Task: estimate the PBEsol, at 300 K with vibrations, on the crystal relaxed again in that result for B1 RbBr.
Answer: cell volume per atom 42 Å^3/atom
Measurements on it find a volume of 40.65 Å³/atom (diffraction).

Task: estimate the r2SCAN with HSE06 band edges result for interstitial H in Na2PdO2 [Immm].
Answer: zero-phonon transition energy for hole capture by the q = 0 defect 1.67 eV, Franck–Condon shift for hole capture at charge 0 0.89 eV, mean energy of the phonons coupled to hole capture by a centre of charge 0 42 meV, lower bound on the electron–phonon coupling strength (Huang–Rhys S) for hole capture at defect charge 0 21.2, classical barrier height E_b for nonradiative h⁺ capture at q = 0 0.17 eV and emission peak energy for radiative hole capture in charge state 0 0.78 eV

Q: What does r²SCAN give for Mg2NbPd3 [P4/mmm]?
A: The niobium 4d density of states at the Fermi energy per eV per niobium atom is 1.10 and the palladium 4d density of states at the Fermi energy per eV per palladium atom is 0.16.

Task: estimate the r²SCAN result for MoPd2 intermetallic [Immm] (remark: metallic, and in good metals electrons carry most of the heat).
Answer: K/μ 2.30, speed of longitudinal sound waves 5.74 km s⁻¹, sound velocity v_T (shear mode) 3.01 km s⁻¹, v_m 3.37 km s⁻¹, θ_D 409 K and minimum lattice thermal conductivity 1.1 W/(m K)

Q: What does GGA-PBEsol give for Ca2H3Br [P-3m1] (+1.6% uniaxial strain along [0001], other dimensions held)?
A: The strain energy per atom is 0.982 meV per atom and the σ (uniaxial, tension positive) is 1.347 GPa.

Task: estimate the r2SCAN+rVV10 shifted to the HSE06 gap result for Ba2HI2Cl [P-4m2].
Answer: refractive index n (λ → ∞) 1.98, electronic dielectric constant 3.93, refractive index at 589 nm 2.04, Δn (long-wavelength limit) 0.008, birefringence at a wavelength of 589 nm 0.006 and V_d 23

Q: What does r²SCAN give for VCrRhPt intermetallic [I-4m2]?
A: The C_abs/V of a small sphere in water (400–700 nm) is 7.9 μm²/μm³ and the C_abs/V of a small sphere in water (700–1350 nm) is 3.8 μm²/μm³.

Task: estimate the r²SCAN result for zirconium tin sulfide (ZrSnS2) [R-3m].
Answer: heat of formation -1.2 eV/atom

Task: estimate the r2SCAN+U result for barium manganese zirconium oxide (Ba4Mn3ZrO12) [R-3m] (at 300 K).
Answer: phonon thermal conductivity along the a axis 5.3 W/(m K), b-direction phonon thermal conductivity k_ph 5.3 W/(m K) and κ_L along c 5.7 W/(m K)

Q: What does r2SCAN+rVV10 shifted to the HSE06 gap give for lanthanum tin iodide (La2SnI8) [C2/m]?
A: The 589 nm refractive index for polarization 36° off the c-axis is 2.37, the refractive index at 589 nm for light polarized along b is 2.57 and the refractive index at 589 nm for light polarized at 40° to a is 2.65.

Q: What does HSE give for NbMnIn [P63/mmc] (remark: doubtful: it includes the strain energy of another functional's geometry)?
A: The heat of formation is 0.0 eV/atom.

Q: What does HSE give for nickel silver nitride (Ni3AgN) [Pm-3m] (+1.5% biaxial strain in the (001) plane)?
A: The density of states N(E) averaged over approximately E_F ± 0.2 eV is 0.212 states/eV per atom, the spin polarization near the Fermi level is 6.44 %, the maximum local spin moment is 0.575 Bohr magnetons, the strain energy per atom is 1.534 meV per atom and the mean in-plane normal stress in the tension-positive convention is 2.877 GPa.